First-principles data

crystal; symmetry; case; measured; theory; result
AlAuS₂; P4₂/m, tetragonal; -; -; DFT-r2SCAN; "lattice parameter along the a axis 5.961 Å; cell length c 6.024 Å; mass density 4.468 g/cm^3; mean NN distance 2.294 Å"
PdGeSe₃; C2/m, monoclinic; I(Se) (site 1 of 3), 1 of 18 replaced; -; r²SCAN+rVV10; "lattice parameter along the a axis 14.77 Å; unit-cell edge length b 3.664 Å; cell length c 9.546 Å; average distance from the dopant site to its 2 nearest neighbors 2.704 Å; relative change in volume per atom 1.800 %"
Au₂BaGeTe₄; I222, orthorhombic; Sn(Ge), 1 of 4 replaced; -; DFT-r2SCAN; "lattice parameter along the a axis 7.279 Å; unit-cell edge length b 8.537 Å; cell length c 8.898 Å; average distance from the dopant site to its 4 nearest neighbors 2.778 Å; relative change in volume per atom 1.128 %"
Y₂SiMoO₈; I4̄, tetragonal; (001) plane strained biaxially by -1.2%; -; DFT-r2SCAN; "lattice parameter along the a axis 4.972 Å; cell length c 11.11 Å; mass density 5.198 g/cm^3; mean NN distance 1.812 Å; shortest Mo–neighbor distance in the first coordination shell 1.773 Å; maximum first-shell Mo–neighbour separation r_max 1.773 Å"
1T-tin diselenide; P3̄m1, trigonal; -; a = 3.81, c = 6.14 Å (single crystal); SCAN; "lattice parameter along the a axis 3.836 Å; cell length c 6.432 Å"
GeS₂ (germanium disulfide); P4₂/nmc, tetragonal; -; a = 3.469, c = 10.975 Å (powder, Rietveld refinement); r²SCAN+D3(BJ); "lattice parameter along the a axis 3.474 Å; cell length c 10.98 Å"
CuCaF₆; C2/m, monoclinic; -; -; DFT-PBEsol; "lattice parameter along the a axis 6.016 Å; unit-cell edge length b 6.659 Å; cell length c 4.977 Å; mass density 3.872 g/cm^3; mean NN distance 1.914 Å; conventional-cell β 110.6 degrees"
Sc₅SiTe₄; I4/m, tetragonal; -; -; DFT-r2SCAN; "lattice parameter along the a axis 9.238 Å; cell length c 5.779 Å"